{"compound": "PtTe", "space_group": "P6_3/mmc, no. 194", "method": "PBEsol", "volume [Å³ per atom]": 21.4, "measured": "volume = 19.93 Å³/atom (diffraction)"}
{"compound": "Ni4Si3V", "space_group": "Cmm2, no. 35", "method": "MACE-MPA-0 (machine-learned potential)", "volume [Å³ per atom]": 11.4}
{"compound": "IrSe3Y4", "space_group": "Cmmm, no. 65", "method": "r2SCAN", "volume [Å³ per atom]": 24.5}
{"compound": "CaFe2NP", "space_group": "Cmcm, no. 63", "method": "r2SCAN", "volume [Å³ per atom]": 13.3}
{"compound": "Mn2Pd3Au4", "space_group": "C2/m", "method": "r2SCAN", "volume [Å³ per atom]": 16.1}
{"compound": "Ba4S2SeTe", "space_group": "Pmmm, no. 47", "method": "r2SCAN", "volume [Å³ per atom]": 36.9}
{"compound": "Hg4SSeTe6Zn4", "space_group": "P1, no. 1", "system": "ε_biax = +3.6% in the (001) plane", "method": "PBEsol", "volume [Å³ per atom]": 30.4}
{"compound": "Ge2Y", "space_group": "I4_1/amd, no. 141", "method": "r2SCAN+SOC", "volume [Å³ per atom]": 21.6}
{"compound": "SnS2", "space_group": "P21/c", "system": "-1% biaxial strain in the (100) plane", "method": "r2SCAN+D3(BJ)", "volume [Å³ per atom]": 27.0}
{"compound": "HgLiPb2", "space_group": "P4/mmm, no. 123", "method": "r2SCAN", "volume [Å³ per atom]": 25.4}
{"compound": "Rh8Ti", "space_group": "I4/mmm, no. 139", "method": "r2SCAN", "volume [Å³ per atom]": 13.9}
{"compound": "AlO4V", "space_group": "F-43m, no. 216", "method": "SCAN+rVV10", "volume [Å³ per atom]": 20.9}
{"compound": "F4O2Rb2W", "space_group": "C2/m, no. 12", "method": "r2SCAN", "volume [Å³ per atom]": 16.7}
{"compound": "InNi4Y", "space_group": "F-43m, no. 216", "method": "SCAN+rVV10", "volume [Å³ per atom]": 13.9}
{"compound": "CuNi2Sn", "space_group": "Amm2, no. 38", "method": "PBEsol", "volume [Å³ per atom]": 12.8, "measured": "CuNi2Sn (Fm-3m): volume = 13.05 Å³/atom (diffraction)"}
{"compound": "LiH", "space_group": "R3m", "method": "LDA", "volume [Å³ per atom]": 7.7, "measured": "LiH (Fm-3m): volume = 8.45 Å³/atom (diffraction)"}
{"compound": "BaNiO3", "space_group": "P6_3mc, no. 186", "method": "r2SCAN", "remark": "doubtful", "volume [Å³ per atom]": 13.2, "measured": "volume = 13.20 Å³/atom (diffraction)"}
{"compound": "GaMg14Y", "space_group": "P-6m2, no. 187", "method": "r2SCAN", "volume [Å³ per atom]": 22.9}
{"compound": "Ge3Rh2Te3", "space_group": "P-1, no. 2", "method": "r2SCAN+rVV10", "volume [Å³ per atom]": 22.7}
{"compound": "CrGeNi", "space_group": "P-62m, no. 189", "method": "r2SCAN", "volume [Å³ per atom]": 13.3}
{"compound": "Fe4MgTi", "space_group": "F-43m, no. 216", "system": "-0.5% strain applied along the [111] axis", "method": "r2SCAN+rVV10", "remark": "doubtful", "volume [Å³ per atom]": 13.4}
{"compound": "cinnabar-type CdTe", "space_group": "P3121", "system": "+0.5% uniaxial strain along [1-100]", "method": "PET-MAD-S 1.6+D3(BJ) (machine-learned potential)", "volume [Å³ per atom]": 30.8, "measured": "unstrained CdTe (F-43m): volume = 34.01 Å³/atom (diffraction)"}
{"compound": "GeN2Si", "space_group": "Pmn2_1, no. 31", "method": "r2SCAN+D3(BJ)", "volume [Å³ per atom]": 13.4}
{"compound": "AgSbTe", "space_group": "C2/m, no. 12", "method": "PET-OMat-S (machine-learned potential)", "volume [Å³ per atom]": 29.5}